Simulation summary

| crystal | space group | case | functional | remark | result | measured |
|---|---|---|---|---|---|---|
| CsCrH2F2 | R3m | - | r²SCAN+rVV10 | the magnetic order is undecided | magnetic moment 0.17 μB per atom | - |
| Ca2HgSn | Fm-3m | - | PBE | - | density 5.81 g/cm³; energy above competing phases -60 meV/atom; cohesive energy 2.46 eV/atom | - |
| LaYO₃ | P3m1, #156 | +3% [112̄0] uniaxial strain | PBEsol | - | calculated smallest direct gap 4.305 eV | - |
| CaBe₂P₂ | P3̄m1, #164 | - | PBEsol | - | volume 15.6 Å³ per atom | - |
| SrCa₃ | Pm3̄m, #221 | - | PBEsol | - | volume 43.2 Å³ per atom | - |
| MoTiN₂ | P6̄m2, #187 | - | r2SCAN | - | density of states within about 0.2 eV of the Fermi level 0.552 states/eV per atom; mean Fermi velocity 2.475 10⁵ m/s; Drude plasma energy (mean over directions) 3.426 eV; Drude plasma energy (in the basal plane) 3.664 eV; Drude plasma energy (along c) 2.892 eV; resistivity times mean free path, ρλ (mean over directions) 11.60 10⁻¹⁶ Ω m² | - |
| Mo₆Cr₂CN | Fm3̄m, #225 | - | r2SCAN | - | bulk modulus 248 GPa | - |
| TiCu | Pmma, #51 | - | PBE | - | magnetic moment 0.37 μB per atom | - |
| B2 ScRh | - | (1 1 1)-oriented surface | PBE | - | surface energy 1.81 J/m² | - |
| Ti₅(CN₂)N₄ | R3̄m, #166 | - | r2SCAN | - | density 4.80 g/cm³; cohesive energy 6.48 eV/atom; states at Fermi level 0.42 per eV per atom | - |
| NbO₂F | Pma2, #28 | - | r2SCAN | - | calculated band gap 2.62 eV | NbO2F (alloy, Pm-3m): band gap 3.2 eV |
| LiFeIn₄O₈ | F4̄3m, #216 | - | r²SCAN+U | - | calculated least direct gap 2.31 eV | - |
| zinc-blende InP | F4̄3m, #216 | -1.2% [110] uniaxial strain | GFN1-xTB (tight binding) | - | volume 26.5 Å³ per atom | unstrained InP (F-43m): volume 25.27 Å³/atom (diffraction) |
| LiBeF₃ | R3̄, #148 | - | r²SCAN, of the electrons alone, at long wavelengths | - | birefringence 0.023; refractive index 1.216 | LiBeF3 (phase not stated): refractive index 1.35 |
| lucabindiite (KAs₄O₆Cl) | - | - | HSE06 | - | calculated band gap 4.67 eV | - |
| MnFe₅ | P3̄m1, #164 | (0001) in-plane biaxial strain of -1.5% | PBEsol | - | volume 10.5 Å³ per atom | - |
| Si: silicon with 2 C and 1 F added, structure 6f2fc0 | - | - | PBEsol | - | energy from the start -3.88 eV | - |
| YbOCl | Pmmn | - | r²SCAN+rVV10 | the magnetic order is undecided | largest atomic moment 0.92 μB; magnetisation 0.19 T; lead of parallel spins over the best other order 0.0 meV per magnetic atom | YbOCl (layered trigonal R-3m): saturation moment per atom 0.5333 μB (single crystal, in a saturating field, along c, 1.8 K, vibrating sample magnetometry) |
| Sr₂Tl₂N | Pmmn, #59 | - | rev-vdW-DF2 | - | magnetic moment 0.00 μB per atom | - |
| BaSrMg₄N₄ | P3̄m1, #164 | - | r2SCAN | - | magnetic moment 0.00 μB per atom | - |
| Au₂ReBr₆ | I4/m, #87 | - | r²SCAN+rVV10 | - | calculated least direct gap 0.76 eV | - |
| Sr₃C₆Se₂I₂ | P3̄m1, #164 | - | r²SCAN+rVV10 | - | volume 22.9 Å³ per atom | - |
| NaSrBiF₆ | P3, #143 | - | r2SCAN | - | magnetic moment 0.00 μB per atom | - |
| La2N | R-3m | - | PBEsol | - | volume 25.3 Å³ per atom | - |
| Ca2PdGe3 | P6/mmm | - | r²SCAN, for the best-conducting or the mean polarisation | - | energy of the lowest plasmon for the best-conducting or the mean polarisation 1.34 eV | - |
| AlBP₂ | P4̄m2, #115 | - | PBEsol | - | elastic constant C33 237.8 GPa; elastic constant C44 88.36 GPa; Poisson's ratio (Hill average) 0.233; Vickers hardness (empirical estimate) 11.32 GPa; longitudinal speed of sound in a polycrystal 9.034 km/s; transverse speed of sound in a polycrystal 5.328 km/s | - |
| InB₃P₄ | P4̄m2, #115 | - | PET-OMat-S (machine-learned potential) | - | lowest optical phonon at the zone centre (negative if imaginary) 84.67 cm⁻¹ | - |
| Ti₂AuN MAX phase | - | - | r²SCAN+rVV10 | - | volume 13.2 Å³ per atom | - |
| Na2CuF4 | P21/c | - | r2SCAN | - | density 3.67 g/cm³; energy above competing phases -17 meV/atom; cohesive energy 3.88 eV/atom | - |
| Sr₂MgO₂F₂ | I4/mmm, #139 | - | r2SCAN | - | volume 13.8 Å³ per atom | - |
| CsAu2Bi | I41/amd | - | r²SCAN+rVV10 | - | density 7.94 g/cm³; energy above competing phases 192 meV/atom; cohesive energy 2.87 eV/atom; states at Fermi level 0.14 per eV per atom | - |
| La₄Sc₂RuSi₃ | Immm, #71 | spin-restricted | r2SCAN | - | calculated band gap 0.00 eV | - |